Calculated properties

* cubic FeNi [#221]: LDA net magnetization 1.71 μB/atom [observed: Fe0.5Ni0.5 (alloy, Fm-3m): saturation moment per atom 1.69 μB (experimental value quoted from Swartzendruber et al.)]
* monoclinic Li<sub>4</sub>YOsO<sub>6</sub> [#5]: r²SCAN net magnetization 0.00 μB/atom
* tetragonal TiTaMn<sub>2</sub> [#123]: r²SCAN net magnetization 0.15 μB/atom
* triclinic Ag(PF<sub>6</sub>)<sub>2</sub> [#2]: r2SCAN+rVV10 net magnetization 0.07 μB/atom